{"compound": "InOCl (indium oxychloride)", "space_group": "Pmmn, no. 59", "method": "r²SCAN+rVV10", "m_e* [mₑ]": 0.35}
{"compound": "wurtzite MgSe", "space_group": "P63mc", "method": "PW91", "m_e* [mₑ]": 0.20}
{"compound": "GaBP2", "space_group": "P3m1", "system": "+0.8% biaxial strain in the (0001) plane", "method": "PBE+D3(BJ)", "m_e* [mₑ]": 0.33}
{"compound": "cubic potassium bismuthide", "system": "under 1 GPa pressure", "method": "GGA-PBEsol", "m_e* [mₑ]": 0.07}
{"compound": "InGe₂SbS₅", "system": "nanosheet, ε_biax = +2.4% in plane", "method": "GGA-PBE", "m_e* [mₑ]": 0.24}
{"compound": "rock-salt lead selenide", "space_group": "Fm3̄m, no. 225", "system": "+3.6% strain along [001], no Poisson relaxation", "method": "GGA-PBE", "m_e* [mₑ]": 0.14, "observed": "unstrained PbSe (Fm-3m): electron mass 0.07 m_e (300 K)"}
{"compound": "sellaite (magnesium fluoride)", "system": "under 2 GPa pressure", "method": "GGA-PBE", "m_e* [mₑ]": 0.52}
{"compound": "ScGaN2", "space_group": "P3m1", "system": "+2% biaxial strain in the (0001) plane", "method": "GGA-PBEsol", "m_e* [mₑ]": 0.19}
{"compound": "wurtz-stannite Li₂CdSnS₄", "system": "(010)-plane biaxial strain: -1.5%", "method": "mBJ", "m_e* [mₑ]": 0.43}
{"compound": "zinc-blende ZnSe", "space_group": "F4̄3m, no. 216", "method": "rSCAN", "m_e* [mₑ]": 0.13, "observed": "electron mass 0.17 m_e (zincblende, 300 K, density-of-states)"}
{"compound": "HgZn₂Te₃", "space_group": "I4̄m2, no. 119", "method": "vdW-DF-C09", "m_e* [mₑ]": 0.04}
{"compound": "NaInO2", "space_group": "R-3m", "method": "PBEsol+D3(BJ)", "m_e* [mₑ]": 0.27}
{"compound": "rock-salt calcium telluride", "system": "under 1.5 GPa pressure", "method": "DFT-LDA", "m_e* [mₑ]": 0.29}
{"compound": "β-silicon carbide", "system": "-2.4% strain applied along the [110] axis", "method": "GGA-PBE", "m_e* [mₑ]": 0.29, "observed": "unstrained SiC (zincblende, F-43m): electron mass 0.31 m_e"}
{"compound": "wolframite-type ScTaO4", "space_group": "P2/c", "method": "AM05", "remark": "doubtful", "m_e* [mₑ]": 1.52}
{"compound": "ZB gallium arsenide", "system": "[110]–[001] shear strain: +0.75%", "method": "mBJ+SOC", "m_e* [mₑ]": 0.08, "observed": "unstrained GaAs (F-43m): electron mass 0.066 m_e"}
{"compound": "YScGaN₃", "space_group": "P3m1, no. 156", "system": "(0001) in-plane biaxial strain of -2.25%, no out-of-plane cell relaxation", "method": "rVV10", "m_e* [mₑ]": 0.35}
{"compound": "GaYN₂", "space_group": "P4̄m2, no. 115", "method": "GGA-PBE", "m_e* [mₑ]": 0.22}
{"compound": "ordered Ge₁.₅Si₁.₅N₄", "space_group": "Imm2, no. 44", "system": "(001)-plane biaxial strain: +3%", "method": "PBE+D3", "m_e* [mₑ]": 0.39}
{"compound": "La₄MgO₆Te", "space_group": "P4/mmm, no. 123", "method": "r²SCAN", "m_e* [mₑ]": 1.81}
{"compound": "NaI", "space_group": "Fm-3m", "system": "at 2 GPa", "method": "DFT-LDA", "m_e* [mₑ]": 0.24}
{"compound": "RbLiSnO2", "space_group": "C2/m", "method": "r²SCAN", "m_e* [mₑ]": 0.92}
{"compound": "ScAgSe₂", "space_group": "P3̄m1, no. 164", "system": "(0001)-plane biaxial strain: -0.75%", "method": "GGA-PBEsol", "m_e* [mₑ]": 0.37}
{"compound": "ordered Mg₀.₅Hg₀.₅S", "space_group": "P4̄m2, no. 115", "system": "-2% strain applied along the [001] axis", "method": "GGA-PBEsol", "m_e* [mₑ]": 0.14}
{"compound": "Zn2SeTe", "space_group": "P-4m2", "system": "+3% uniaxial strain along [001]", "method": "r²SCAN+rVV10", "m_e* [mₑ]": 0.12}
{"compound": "CoSBr", "space_group": "Pmmn, no. 59", "method": "r²SCAN+rVV10", "m_e* [mₑ]": 0.70}
{"compound": "LiZnP", "space_group": "P4/nmm", "method": "r²SCAN", "m_e* [mₑ]": 0.49}
{"compound": "InAl₂PAs₂", "space_group": "I4̄m2, no. 119", "method": "DFT-LDA", "m_e* [mₑ]": 0.11}
{"compound": "delafossite cuprous aluminate", "space_group": "R3̄m, no. 166", "method": "GGA-PBEsol", "m_e* [mₑ]": 0.68}
{"compound": "fluorite cadmium fluoride", "space_group": "Fm3̄m, no. 225", "method": "MS2", "m_e* [mₑ]": 0.38, "observed": "electron mass 0.4 m_e"}
{"compound": "Al₃BN₂P₂", "space_group": "P4̄m2, no. 115", "method": "r²SCAN", "remark": "doubtful", "m_e* [mₑ]": 0.37}
{"compound": "rock-salt magnesium sulfide", "space_group": "Fm3̄m, no. 225", "system": "(001)-plane biaxial strain: +1%", "method": "GGA-PBE", "m_e* [mₑ]": 0.35}